First-principles data

CsAgGa2Cl8 (P-3) / r²SCAN+rVV10 / volume 27.1 Å³ per atom
Au7Pt (I4/mmm) / HISS / volume 17.2 Å³ per atom
monoclinic ordered In$_{0.5}$Ga$_{0.5}$Sb$_{0.75}$As$_{0.25}$ (Pm, No. 6) / PBEsol / volume 30.0 Å³ per atom
Ti3C2 MXene (P63/mmc) / r2SCAN / volume 12.3 Å³ per atom
orthorhombic SrIr$_{2}$Ga$_{3}$ (Cmcm, No. 63) / r2SCAN / volume 18.8 Å³ per atom
tetragonal RbHgF (P4/nmm, No. 129) / r²SCAN+rVV10 / volume 25.1 Å³ per atom
trigonal CaPaWO$_{6}$ (P$\bar{3}$1c, No. 163) / r2SCAN / volume 14.2 Å³ per atom
cubic DyH$_{2}$ (Fm$\bar{3}$m, No. 225) / PBEsol / volume 11.7 Å³ per atom [experimental value: volume = 11.72 Å³/atom (diffraction)]
tetragonal Ti$_{4}$CoAg (P4/mmm, No. 123) / PBEsol / volume 15.2 Å³ per atom
hexagonal CaHgO$_{2}$ (P6$_{3}$/mmc, No. 194) / PBEsol / volume 17.2 Å³ per atom
hexagonal Y$_{2}$Pt$_{3}$Cu (P6$_{3}$/mmc, No. 194) / r2SCAN / volume 18.1 Å³ per atom
orthorhombic InB$_{6}$N$_{4}$As$_{3}$ (Imm2, No. 44) / PBEsol / volume 10.2 Å³ per atom